Simulation summary

Q: What does GAM give for V2RhPt intermetallic (P4/mmm)?
A: The cell volume per atom is 14 Å³ per atom.

Measurements on Pd2B (Pnnm) find a volume of 12.47 Å³/atom (diffraction).
Q: What does r²SCAN give for the palladium boride Pd2B (Pnnm)?
A: The cell volume per atom is 13 Å³ per atom.

Task: estimate the r²SCAN result for TiTaCo2Al4 intermetallic (P4mm).
Answer: cell volume per atom 14 Å³ per atom

Task: estimate the r²SCAN result for LaAg2Ga2 (P4/nmm).
Answer: cell volume per atom 21 Å³ per atom

Task: estimate the r2SCAN+rVV10 result for the gold zirconium fluoride AuZrF6 (P-1).
Answer: cell volume per atom 15 Å³ per atom

Q: What does r²SCAN give for TaNb2Mo8 intermetallic (C2/m) (+2% biaxial strain in the (001) plane)?
A: The cell volume per atom is 17 Å³ per atom.

Task: estimate the SevenNet-0 (machine-learned potential) result for Ti6SnGeN2 (C2/m) (2 + 2 superlattice).
Answer: cell volume per atom 14 Å³ per atom

Task: estimate the r²SCAN result for NiC4N6 (P42/mnm).
Answer: cell volume per atom 15 Å³ per atom

Q: What does HSE give for the vanadium boride VB4 (C2/m)?
A: The cell volume per atom is 8 Å³ per atom.

Task: estimate the r2SCAN+rVV10 result for C14H8F6N2 (P21/c).
Answer: cell volume per atom 10 Å³ per atom

Q: What does r²SCAN give for the magnesium lanthanum yttrium nitride MgLa2YN (P4/mmm)?
A: The cell volume per atom is 25 Å³ per atom.

Experimentally, K3ScV2O8 (P-3m1) has a volume of 15.36 Å³/atom (293 K, diffraction).
Q: What does r²SCAN give for glaserite-type K3ScV2O8?
A: The cell volume per atom is 15 Å³ per atom.

Q: What does r²SCAN give for Ba6STeSe4 (C2/m)?
A: The cell volume per atom is 37 Å³ per atom.

Q: What does r2SCAN+D3(BJ)-ATM give for the cesium thallium tantalum selenide Cs2TlTaSe4 (I-42m)?
A: The cell volume per atom is 37 Å³ per atom.

Q: What does r2SCAN+rVV10 give for C8H14N4O4S2Zn (C2/c)?
A: The cell volume per atom is 11 Å³ per atom.

Task: estimate the LDA result for Ge5SnS5Se (P3m1) (at 6 GPa).
Answer: cell volume per atom 18 Å³ per atom